monoclinic InGa4Sb2P3 (Cm) by HSEsol => harmonic average of the effective mass of holes over crystal directions 0.159 m_e, energy relative to the composition-weighted average of InGa4Sb5 and InGa4P5 in their Imm2 forms 43.27 meV per atom
Mg2ZrN2 (P-3m1) by r²SCAN+rVV10 => energy per unit area required to peel a layer from the bulk 136.4 meV/Å², E_exf per atom 240 meV per atom, exfoliation energy relative to a lower-energy bulk stacking 140.8 meV/Å², single-layer electronic density of states at the Fermi energy 0.23 per eV per atom, monolayer work function 4.54 eV
monoclinic Ba2EuNpO6 (P2_1/c) by DFT (r2SCAN) => formation energy per atom -3.29 eV/atom
monoclinic Na2BeF4 (P2_1/c), mobile electrons by HSE06+SOC => maximum S²σ/τ at 300 K 3.3 ×10¹⁰ W/(m K² s), maximum S²σ/τ at 600 K 9.3 ×10¹⁰ W/(m K² s), maximum S²σ/τ at 900 K 17 ×10¹⁰ W/(m K² s)
Cs2Li2ThTe4 (C2/m) by r²SCAN+rVV10 shifted to the HSE06 gap => refractive index n for 589 nm light polarised at 6° to the c axis 2.56, refractive index n for 589 nm light polarised nearly normal to the b–c plane 2.66, b-axis refractive index at 589 nm 2.75
monoclinic Zr5N6 (C2/m) by DFT (r2SCAN) (remark: metallic, and in good metals electrons carry most of the heat) => carrier thermal conductivity LσT at 300 K calculated with PBEsol 22 W/(m·K), bulk/shear modulus ratio 1.50, longitudinal speed of sound 8.10 km s⁻¹, speed of sound (transverse waves) 4.81 km s⁻¹, average acoustic velocity 5.33 km s⁻¹, ΘD 677 K, minimum lattice contribution to the thermal conductivity 1.8 W/(m·K)
tetragonal UCuAsN (P4/nmm) by DFT (r2SCAN) => magnitude of e²qQ/h at the As site 17.3 MHz, max. NQR freq. (As) 8.67 MHz, Vzz(N) 0.07 ×10²¹ V/m², quadrupole asymmetry parameter for nitrogen 0.00, magnitude of e²qQ/h at the N site 0.035 MHz, max. NQR freq. (N) 0.026 MHz
KFeO2 (Pbca) by r²SCAN0 => spin moment per Fe atom 3.82 μ_B; vs lab value: ordered moment 3.91 μB (for Fe)
tetragonal Ni2Pd (I4/mmm) by DFT (r2SCAN) => unscreened intraband plasma energy 6.68 eV, unscreened plasma energy (minimum over polarisation directions) 6.18 eV, plasmonic quality factor −ε1/ε2 at 633 nm 1.1, solar absorptance αs (opaque) 26 %, visible light transmittance of a 10 nm film 26 %, spectral width of the indefinite-permittivity range 0.00 eV
Li2CaGeO4 (I-42m), interstitial H, in the growth that favours it most by r²SCAN with HSE06 band edges => formation energy ΔEf with the Fermi level at the center of the bandgap 1.56 eV
spinel CoFe2O4 (Fd-3m) by GW (G₀W₀@HSE06) => computed minimum direct energy gap 3.30 eV, computed SOC-corrected band gap 2.40 eV, energy separation between the spin-up and spin-down valence band maxima 0.91 eV, abs(E_CBM↑ − E_CBM↓) 2.13 eV, quasiparticle weight at the valence band maximum 0.75, Z(CBM) 0.74
Ba3P4(010) on a Cu2MgSiS4(010) substrate by r²SCAN+rVV10 with HSE06 band edges => valence-band edge of Ba3P4 above that of Cu2MgSiS4 1.49 eV, conduction-band edge of Ba3P4 above that of Cu2MgSiS4 -0.551 eV
rhombohedral Zn2FeV3O8 (R-3m) by hybrid DFT (HSE06) => maximum absolute site-projected moment within Fe spheres 4.03 μ_B, maximum absolute site-projected moment within V spheres 1.54 μ_B
tetragonal Ba2Ag4SnGe3 (P-4m2) by DFT (r2SCAN) => Ba 5d partial density of states at the Fermi level per eV per Ba atom 0.45, Ag 4d partial density of states at the Fermi level per eV per Ag atom 0.096, Sn 5s partial density of states at the Fermi level per eV per Sn atom 0.072, Sn 5p partial density of states at the Fermi level per eV per Sn atom 0.48, Ge 4s partial density of states at the Fermi level per eV per Ge atom 0.047, Ge 4p partial density of states at the Fermi level per eV per Ge atom 0.68
triclinic Ag2VO2(AsO4) (P-1), Si substitutional on vanadium by r²SCAN with HSE06 band edges => donor ionization energy (+/0) 2.68 eV, (0/-) acceptor level below the conduction band 1.59 eV
In(110) with a HfN(100) overlayer, coincidence cell 4 by r²SCAN+rVV10 => interfacial work of separation 1.58 J/m^2, shortest film–substrate distance 2.83 Å, work function difference (HfN minus In) -1.99 eV
Tl3CoCl5 (I4/mcm) by r²SCAN+rVV10 => largest local spin magnetic moment μ_spin 2.525 μ_B
Sr3Al2Ge4 (C2/m) by HSE06+SOC => ratio of electrical conductivity to relaxation time along the highest-conductivity axis at 300 K without doping 4.7 ×10¹⁸ per Ω m s, ratio of electrical conductivity to relaxation time along the highest-conductivity axis at 600 K without doping 7.6 ×10¹⁸ per Ω m s, ratio of electrical conductivity to relaxation time along the highest-conductivity axis at 900 K without doping 12 ×10¹⁸ per Ω m s, undoped σ/τ along the second-best conducting axis at 300 K 3.2 ×10¹⁸ per Ω m s, undoped σ/τ along the second-best conducting axis at 600 K 5.6 ×10¹⁸ per Ω m s, undoped σ/τ along the second-best conducting axis at 900 K 8.6 ×10¹⁸ per Ω m s
cubic ZrFeRhGa (F-43m), at 3 GPa by MS-B86bl => volume per atom 14.4 Å³/atom
monoclinic Cd2Zn3SSe4 (C2), neutral Zn antisite on the Cd site, 40-atom cell, from the pure elements by SG4 (remark: doubtful: it includes the strain energy of another functional's geometry) => formation energy -0.05 eV
monoclinic SnCl4·3H2O (P2_1/c) by r²SCAN+SOC => valence-band spin-splitting energy 0.00 meV, spin-splitting parameter α of the valence band 0.00 eV Å, conduction-band spin splitting 0.00 meV, conduction-band spin-splitting coefficient α 0.00 eV Å
orthorhombic Ti2Ta2Zn (Fmmm) by DFT (r2SCAN) => total DOS at the Fermi energy calculated with SOC 0.96 per eV per atom, cohesive energy including spin-orbit coupling 5.21 eV/atom
monoclinic Ti2TeS2 (P2_1/m) by DFT (r2SCAN) => average atomic basin volume of titanium from Bader analysis 10.2 Å^3, average atomic basin volume of tellurium from Bader analysis 33.8 Å^3, average atomic basin volume of sulfur from Bader analysis 27.1 Å^3
YIn8 (I4/mmm) by DFT (r2SCAN) => Y 4d partial density of states at the Fermi level per eV per Y atom 0.75, In 5s partial density of states at the Fermi level per eV per In atom 0.11, In 5p partial density of states at the Fermi level per eV per In atom 0.28
cubic CaAlLaGa (F-43m) by LAK => electronic density of states near the Fermi level (within about 0.2 eV) 0.621 states/eV per atom, ⟨vF⟩ 5.388 10⁵ m/s
triclinic C14H8Cl2 (P-1) by r²SCAN+rVV10 => stiffness coefficient c11 17.3 GPa, stiffness coefficient c12 7.4 GPa, stiffness coefficient c13 8.8 GPa, stiffness coefficient c22 26.8 GPa, stiffness coefficient c23 6.8 GPa, stiffness coefficient c33 29.2 GPa
alpha-Al2O3 (R-3c), complex formed by a Ga substitutional on Al and a Cl substitutional on O by hybrid DFT (HSE06) => pairing energy (positive if bound) for EF at the VBM 0.02 eV, pairing energy (positive if bound) for EF at midgap 0.15 eV, pairing energy (positive if bound) for neutral defects 1.45 eV
orthorhombic Co2(SO4)3 (Pbcn) by r²SCAN+U shifted to the HSE06 gap => refractive index in the long-wavelength limit 1.95, high-frequency relative permittivity 3.81, refractive index at 589 nm 2.18, Δn(λ → ∞) 0.176, optical birefringence at 589 nm 0.278, direct-transition absorption onset at α = 1 × 10⁴ cm⁻¹ 2.62 eV
monoclinic BaPd(SO4)2 (C2/m) by r²SCAN+SOC (remark: The undoped crystal's own electrons and holes change the coefficient by 10 μV/K or more up to 10¹⁸ per cm³ at 900 K, and the second set's often at heavier doping and lower temperature too. Those values hang on the gap, and on giving electrons and holes the same relaxation time. r2SCAN usually makes a gap too narrow. HSE06 gives these bands a gap of 3.32 eV; The holes are so heavy that they may hop rather than move in bands, which the calculation assumes) => number density of carriers of each sign without doping at 900 K 8.4e+16 per cm³
triclinic C9H12Cu2N8O3 (P-1) by r²SCAN+rVV10 => total magnetic moment per atom 0.00 μB/atom
amorphous Si0.6Zr0.4O2 on GaN by DFT (r2SCAN) (remark: a learned potential made the glass) => density ρ of the insulating film 3.21 g/cm³, insulator's high-frequency relative permittivity ε∞ 2.84
Ga6P2As3Sb (P-4m2), +3% biaxial strain in the (001) plane by DFT (PBEsol) => lowest optical phonon frequency at Γ (imaginary shown as negative) 47.93 cm-1